Within PBE force theorem, CsFeO2 (I-42d, no. 122) (transition: Néel) is found to have a Curie-Weiss temperature by the force theorem of -2044 K, a magnon bandwidth by the force theorem of 350 meV and a magnon speed by the force theorem of 112.4 km/s. half-Heusler MnPdSb (transition: Curie) was studied in PBE force theorem, where its Curie-Weiss temperature by the force theorem equals 711 K, its magnon bandwidth by the force theorem equals 112 meV and its spin-wave stiffness by the force theorem equals 336 meV Å². Within PBE force theorem, LuHfFe4 (F-43m) (transition: Curie) is found to have a Curie-Weiss temperature by the force theorem of 1319 K, a magnon bandwidth by the force theorem of 550 meV and a spin-wave stiffness by the force theorem of 591 meV Å². Fe3Co (P4/mmm, no. 123) (transition: Curie) was studied in PBE force theorem, where its Curie-Weiss temperature by the force theorem equals 2056 K, its magnon bandwidth by the force theorem equals 970 meV and its spin-wave stiffness by the force theorem equals 489 meV Å². WMnB (Pnma) (transition: Curie) was studied in PBE force theorem, where its Curie-Weiss temperature by the force theorem equals 672 K, its magnon bandwidth by the force theorem equals 323 meV and its spin-wave stiffness by the force theorem equals 211 meV Å². MnS (P63/mmc) (transition: Néel) was studied in PBE force theorem, where its Curie-Weiss temperature by the force theorem equals -1630 K, its magnon bandwidth by the force theorem equals 155 meV and its magnon speed by the force theorem equals 71.9 km/s. Experimentally, MnS (Fm-3m) has a Curie-Weiss temperature of -465 K. Within PBE force theorem, Fe2Co4AlSi (P4/mmm, no. 123) (transition: Curie) is found to have a Curie-Weiss temperature by the force theorem of 1304 K, a magnon bandwidth by the force theorem of 718 meV and a spin-wave stiffness by the force theorem of 492 meV Å². KFeHgAs (P4/nmm, no. 129) (transition: Néel) was studied in PBE force theorem, where its Curie-Weiss temperature by the force theorem equals -992 K.